Q: What does PBE give for Rb2CuMnCl6 in I4/mmm, no. 139?
A: The density is 3.14 g/cm³ and the cohesive energy is 3.10 eV/atom.

Task: estimate the LDA result for the (100) facet of IrPtO4 in P-421m, no. 113 (4.6-Å-thick slab).
Answer: calculated band gap 0.00 eV

Task: estimate the r2SCAN result for CoO2H (cobalt oxyhydroxide) in Pnnm, no. 58.
Answer: density 5.64 g/cm³ and cohesive energy 4.42 eV/atom
When CoO2H (R-3m) is measured, the density is 4.72 g/cm³.

Task: estimate the r2SCAN+rVV10, from the Fermi surface result for SrLaNbO4 in I4mm.
Answer: mean plasma frequency 2.59 eV

Task: estimate the r2SCAN+D3 result for tetradymite-type Bi2TeSe2.
Answer: volume 30.9 Å³ per atom
Experimentally, it has a volume of 29.43 Å³/atom (diffraction).

Task: estimate the PBE result for the (11-20) facet of Ga2Al3P2As3 in R3m, no. 160 (4.0-Å-thick slab).
Answer: surface electron affinity 3.82 eV

Task: estimate the SevenNet-0 (machine-learned potential) result for a 2D sheet of NiClI (+1% in-plane biaxial strain).
Answer: energy relative to the unstrained cell 1.459 meV/atom and mean in-plane stress, positive in tension 0.573 N/m

Q: What does PET-OMAD-S (machine-learned potential) give for NbFeAs in F-43m, no. 216?
A: The shear modulus (Hill average) is 80.77 GPa, the Young's modulus (Hill average) is 210.1 GPa, the elastic constant C11 is 295.1 GPa, the elastic constant C12 is 115.9 GPa, the elastic constant C44 is 75.34 GPa and the highest zone-centre vibration of the computed cell is 308.8 cm⁻¹.

Task: estimate the PBEsol result for BaAuGe in Imm2, no. 44.
Answer: formation energy -0.68 eV per atom

Q: What does r2SCAN give for K5AlO4 in P-4m2 (no spin)?
A: The calculated least direct gap is 2.40 eV.

Task: estimate the r2SCAN+rVV10 result for the (0001) facet of TlGeCl7 in P-3, no. 147.
Answer: surface semilocal ionisation energy 8.32 eV and surface semilocal electron affinity 5.42 eV

Task: estimate the r2SCAN result for RbInH2 in Cmcm, no. 63.
Answer: density 3.53 g/cm³, energy above competing phases -41 meV/atom and cohesive energy 2.19 eV/atom